When hexagonal Li₂SrIr₃ (#191) is calculated with DFT (r2SCAN), the net moment is 0.00 μB per atom.

We ran DFT (r2SCAN) on Li3FeMoO5 (P-1) and found that its net moment is 0.40 μB per atom.

We ran PET-OMAD-S (machine-learned potential) on rhombohedral LuBSe₃ (#167) and found that its bulk modulus is 57 GPa.

When tetragonal LiCoRhSb (#129) is calculated with DFT (r2SCAN), the shear modulus is 73 GPa and the Young's modulus is 185 GPa.

When NaSi2BO6 (P1) is calculated with DFT (r2SCAN), the density is 2.50 g/cm³, the energy above competing phases is 51 meV/atom and the cohesive energy is 6.13 eV/atom.

Experimentally, unstrained SnO2 (rutile, P42/mnm) has a band gap of 3.8 eV (powder, UV-vis-NIR diffuse reflectance). When tetragonal rutile SnO₂ (+2.25% equibiaxial strain in (001), other strain components zero) is calculated with DFT (PBEsol), the theoretical band gap is 0.55 eV.

When rhombohedral TiNbMn₂Co₄ (#166) is calculated with DFT (r2SCAN), the largest atomic moment is 3.46 μB, the magnetisation is 1.25 T, the size of the spin polarisation at Fermi level is 85 % and the lead of parallel spins over the best other order is 38 meV per magnetic atom.

Experiment gives CsF (Fm-3m) a band gap of 10.0 eV. We ran DFT (PBE) on rock-salt CsF (#225) and found that its theoretical band gap is 5.30 eV.

When tetragonal BaLaRh₂Si₂ (#99) is calculated with r2SCAN+rVV10, the net moment is 0.00 μB per atom.

When trigonal In₂Ga₂P₂SbAs (#156) (1/1 superlattice) is calculated with DFT (PBEsol), the energy of formation is -0.15 eV per atom.

Experimentally, Ta2C (P-3m1) has a volume of 13.77 Å³/atom (293 K, diffraction). When anti-CdI2-type Ta₂C is calculated with PET-OMAD-S (machine-learned potential), the volume is 13.6 Å³ per atom.

When tetragonal PtCuAl₄ (#97) is calculated with DFT (r2SCAN), the volume is 15.2 Å³ per atom.

Measurements on AgTi (P4/mmm) find a volume of 17.17 Å³/atom (diffraction). When tetragonal AgTi (#141) is calculated with MACE-MPA-0 (machine-learned potential), the volume is 17.4 Å³ per atom.

Experiment gives SrCaSi (Pnma) a volume of 30.63 Å³/atom (diffraction). We ran r2SCAN+rVV10 on orthorhombic SrCaSi (#62) and found that its volume is 29.9 Å³ per atom.

When BiI3-type DyI₃ is calculated with rev-vdW-DF2 (remark: 4f moments left out), the net moment is 0.00 μB per atom.

As measured, CaMg2As2 (P-3m1) has a density of 3.4 g/cm³ (Al2CaSi2 type, X-ray density). When trigonal CaMg₂As₂ (#164) is calculated with r2SCAN+rVV10, the density is 3.43 g/cm³, the energy above competing phases is -112 meV/atom and the cohesive energy is 3.53 eV/atom.

In experiments on BaS (Fm-3m), the band gap is 4.0 eV. We ran GW (G₀W₀@LDA) on B1 BaS and found that its theoretical band gap is 3.58 eV.

In experiments on As2S3 (P21/c), the volume is 23.14 Å³/atom (diffraction). We ran vdW-DF-cx on trigonal As₂S₃ (#157) and found that its volume is 25.5 Å³ per atom.

In experiments on YMg (Pm-3m), the formation enthalpy is -25.3 kJ/mol (by calorimetry). When cubic YMg (#227) is calculated with DFT (r2SCAN), the energy of formation is 0.11 eV per atom.

When the (11-20) surface of WC-type MoN (P-6m2) (8.5 Å film) is calculated with DFT (LDA) (remark: doubtful: it includes the strain energy of another functional's geometry), the surface energy is 2.45 J/m².

Experiment gives Ti (P63/mmc) an electron–phonon coupling constant of 0.38 (by McMillan's formula, from Tc and Debye temperature, mu* = 0.13). We ran DFT (r2SCAN) on cubic Ti (#225) and found that its electron-phonon coupling constant λ is 1.134 and its electrons' mean free path at 300 K is 1.700 nm.

When monoclinic Cd₂OF₂ (#9) is calculated with rev-vdW-DF2, the volume is 15.0 Å³ per atom.

When tetragonal Nb₂Ir₂InSb (#122) is calculated with DFT (PBE), the theoretical least direct gap is 0.30 eV.

We ran HSE06, on the structure from r2SCAN, of the electrons alone, at long wavelengths on rhombohedral BiInO₃ (#161) and found that its birefringence in HSE06 is 0.068 and its refractive index in HSE06 is 2.240.